DFT results

GeAs2Te4 [R3m] (R3m order with 30% unlike pairs) was studied in rev-vdW-DF2, where its atomic volume equals 27.9 Å^3/atom. Within r2SCAN meta-GGA, K2NaAgF4 [P2/m] is found to have an atomic volume of 16.0 Å^3/atom. Within r2SCAN meta-GGA, O9SrV3 [C2221] is found to have an atomic volume of 17.0 Å^3/atom. Within HSE06 hybrid DFT, ordered Sn0.5Ge1.5C [Cm] (pressurized to 4 GPa) is found to have an atomic volume of 15.7 Å^3/atom. In the lab, LaNi3 (R-3m) shows a volume of 15.56 Å³/atom (diffraction). LaNi3 [R-3m] was studied in r2SCAN meta-GGA, where its atomic volume equals 15.0 Å^3/atom. CoGa2O5 [C2/m] was studied in r2SCAN+U, where its atomic volume equals 10.4 Å^3/atom. Al2O5Sr2 [Ima2] was studied in r2SCAN meta-GGA, where its atomic volume equals 12.4 Å^3/atom. Within r2SCAN+rVV10, ordered Sr0.75Ca0.25I2 [R-3m] is found to have an atomic volume of 44.2 Å^3/atom.